{"formula": "B6Sb", "sg": "Pm-3m", "xc": "DFT (PBE)", "formation energy [eV/atom]": 0.41}
{"formula": "Li4Ti3O8", "sg": "C2", "xc": "r2SCAN meta-GGA", "formation energy [eV/atom]": -2.94}
{"formula": "NaAlCrF6", "sg": "C2/c", "xc": "r²SCAN+U", "formation energy [eV/atom]": -3.28}
{"formula": "NaNGeO", "sg": "R3m", "xc": "DFT (PBE)", "formation energy [eV/atom]": -0.15}
{"formula": "C14 SrMg2", "sg": "P63/mmc", "xc": "r2SCAN meta-GGA", "formation energy [eV/atom]": -0.11, "experimental value": "formation enthalpy = -21.3 kJ/mol (MgZn2 type (C14), 298 K)"}
{"formula": "TlAgTe", "sg": "Pnma", "xc": "DFT (PBE)", "formation energy [eV/atom]": -0.21, "experimental value": "formation enthalpy = -63.59 kJ/mol (298 K, EMF)"}
{"formula": "FeSc3O6", "sg": "Amm2", "xc": "r2SCAN meta-GGA", "formation energy [eV/atom]": -3.23}
{"formula": "TiH", "sg": "Fm-3m", "xc": "r²SCAN+rVV10", "formation energy [eV/atom]": -0.39}
{"formula": "chalcopyrite AuInTe2", "xc": "HSE06+D3", "formation energy [eV/atom]": -0.21}
{"formula": "Na3LuI6", "sg": "C2", "xc": "r²SCAN+rVV10", "formation energy [eV/atom]": -1.49}
{"formula": "Ba2CrS4", "sg": "Cmcm", "xc": "r2SCAN meta-GGA", "formation energy [eV/atom]": -1.64}
{"formula": "NaTaO3", "sg": "R-3", "xc": "r2SCAN meta-GGA", "formation energy [eV/atom]": -2.88, "experimental value": "NaTaO3 (orthorhombic perovskite, Pnma): formation enthalpy = -1378 kJ/mol (powder, 298 K, oxide melt solution calorimetry with thermochemical cycle)"}